Simulation summary

| formula | symmetry | system | theory | remark | result | measured |
|---|---|---|---|---|---|---|
| tetragonal HgLiPS₄ | I4̄ | - | r2SCAN | - | vibrational entropy (50 K) 39.9 J/(mol K); vibrational entropy (100 K) 84.7 J/(mol K); vibrational entropy (200 K) 158.9 J/(mol K); vibrational entropy (298 K) 214.9 J/(mol K); vibrational entropy (600 K) 326.9 J/(mol K); vibrational entropy (1000 K) 413.7 J/(mol K) | - |
| (0001) hexagonal Rh₂Cr surface | P6₃/mmc | d_slab = 12.7 Å | PBEsol+DMFT | - | electronic heat capacity coefficient γ 6.750 mJ/(mol K²) | - |
| ZrRu2SiGe | P4/mmm | 1 + 1 superlattice | PBEsol+DMFT | - | electronic heat capacity coefficient γ 4.750 mJ/(mol K²) | - |
| MgNi | Fd-3m | - | r2SCAN | - | energy above hull 8 meV/atom; cohesive energy 3.32 eV/atom; states at Fermi level 0.72 per eV per atom; unenhanced Sommerfeld coefficient 3.38 mJ/(mol K²); density 4.67 g/cm³ | - |
| cubic Mn₇SrO₁₂ | - | - | r2SCAN+U | - | energy above hull 0.0 meV/atom; states at Fermi level 0.12 per eV per atom; unenhanced Sommerfeld coefficient 5.8 mJ/(mol K²); density 5.39 g/cm³ | - |
| orthorhombic PdTe₂ | Pnnm | - | PBEsol+DMFT | - | electronic heat capacity coefficient γ 2.994 mJ/(mol K²) | PdTe2 (P-3m1): Sommerfeld coefficient = 6 mJ/(mol K²) (from 0.4 to 3 K, from the normal state's heat capacity, on a single crystal) |
| LaVN2 | P4/mmm | - | PBEsol+DMFT | - | electronic heat capacity coefficient γ 1.996 mJ/(mol K²) | - |
| Ti4Mn3Rh | P4/mmm | - | PBEsol+DMFT | - | electronic heat capacity coefficient γ 20.376 mJ/(mol K²) | - |
| amorphous cobalt-phosphorus (87 at.% Co and 13 at.% P) | - | - | r2SCAN | a learned potential made the glass | vibrational entropy at 300 K 3.46 k_B per atom; zero-point energy 38.6 meV/atom | - |
| tetragonal Al₃Y₅C₄ | P4/mbm | - | r2SCAN | - | energy above hull 10 meV/atom; cohesive energy 5.67 eV/atom; states at Fermi level 0.35 per eV per atom; unenhanced Sommerfeld coefficient 10.1 mJ/(mol K²); density 4.56 g/cm³ | - |
| tetragonal Rh₄MgCa₂As₃ | P4̄m2 | - | r2SCAN | - | energy above hull 39 meV/atom; cohesive energy 4.47 eV/atom; states at Fermi level 0.59 per eV per atom; unenhanced Sommerfeld coefficient 14.0 mJ/(mol K²); density 6.90 g/cm³ | - |
| rhombohedral SmRbO₂ | R3̄m | - | r2SCAN | - | isochoric heat capacity (50 K) 25.2 J/(mol K); isochoric heat capacity (100 K) 50.4 J/(mol K); isochoric heat capacity (200 K) 78.0 J/(mol K); isochoric heat capacity (298 K) 88.4 J/(mol K); isochoric heat capacity (600 K) 96.8 J/(mol K); isochoric heat capacity (1000 K) 98.8 J/(mol K) | - |
| Ru2ZrGe | P4/mmm | - | PBEsol+DMFT | - | electronic heat capacity coefficient γ 2.196 mJ/(mol K²) | - |
| orthorhombic ScCa₂O₃ | Immm | - | r2SCAN | - | energy above hull 92 meV/atom; cohesive energy 5.92 eV/atom; states at Fermi level 0.28 per eV per atom; unenhanced Sommerfeld coefficient 3.90 mJ/(mol K²); density 3.79 g/cm³ | - |
| triclinic Ag₃AuIn₂S₆O₂₄ | P1̄ | - | r2SCAN, quasi-harmonic to first order, at constant pressure, with the electrons' part, if any | - | heat capacity at constant pressure at 300 K by r2SCAN 608 J/(mol K) | - |
| orthorhombic Al₃Zn₈La₃ | Immm | - | r2SCAN | - | energy above hull 60 meV/atom; cohesive energy 2.84 eV/atom; states at Fermi level 0.54 per eV per atom; unenhanced Sommerfeld coefficient 17.8 mJ/(mol K²); density 6.13 g/cm³ | - |
| tetragonal IrTiY₂Si₂ | P4̄m2 | - | PBEsol+DMFT | - | electronic heat capacity coefficient γ 22.620 mJ/(mol K²) | - |
| monoclinic Ga₂Au₃Ag₂ | C2/m | - | r2SCAN | - | energy above hull 50 meV/atom; cohesive energy 3.20 eV/atom; states at Fermi level 0.26 per eV per atom; unenhanced Sommerfeld coefficient 4.27 mJ/(mol K²); density 12.89 g/cm³; formation energy with spin-orbit coupling -0.108 eV/atom | - |
| triclinic MgLaN₃ | P1̄ | - | r2SCAN | - | energy above hull 107 meV/atom; cohesive energy 4.83 eV/atom; states at Fermi level 0.19 per eV per atom; unenhanced Sommerfeld coefficient 2.30 mJ/(mol K²); density 4.99 g/cm³ | - |
| monoclinic Rh₃Sb₂Te₂ | P2₁/c | - | r2SCAN | - | energy above hull 79 meV/atom; cohesive energy 4.13 eV/atom; states at Fermi level 0.41 per eV per atom; unenhanced Sommerfeld coefficient 6.72 mJ/(mol K²); density 8.83 g/cm³; formation energy with spin-orbit coupling -0.415 eV/atom | - |
| orthorhombic PtIrSr | Imma | - | r2SCAN | - | energy above hull 23 meV/atom; cohesive energy 5.51 eV/atom; states at Fermi level 0.50 per eV per atom; unenhanced Sommerfeld coefficient 3.51 mJ/(mol K²); density 13.56 g/cm³; formation energy with spin-orbit coupling -0.622 eV/atom | - |
| Cu2Au3In | Cmmm | - | r2SCAN | - | energy above hull 46 meV/atom; cohesive energy 3.49 eV/atom; states at Fermi level 0.29 per eV per atom; unenhanced Sommerfeld coefficient 4.14 mJ/(mol K²); density 14.24 g/cm³; formation energy with spin-orbit coupling -0.090 eV/atom | - |
| orthorhombic AgPtRu₂ | Pmmm | - | PET-OMAD-S (machine-learned potential) | - | lowest optical phonon at the zone centre (negative if imaginary) 108.7 cm⁻¹; mean linear thermal expansion coefficient at 300 K 10.11 10⁻⁶/K; mean Grüneisen parameter at 300 K 2.386; heat capacity at constant pressure at 300 K 97.12 J/(mol K); entropy at 298.15 K 138.04 J/(mol K) | - |
| trigonal ordered Mg₀.₈Cd₀.₂Se | P3m1 | - | self-consistent phonons (a learned potential corrected by r2SCAN+rVV10, on DFT's structure as the potential relaxed it when warm) | - | vibrational entropy at 300 K by SCPH in a potential corrected to r2SCAN 68.8 J/(mol K); vibrational free energy at 300 K by SCPH in a potential corrected to r2SCAN -23.9 meV per atom; volume at 300 K by SCPH in a potential corrected to r2SCAN 26.69 Å³ per atom; anharmonicity σ at 300 K by SCPH in a potential corrected to r2SCAN+rVV10 0.24 | - |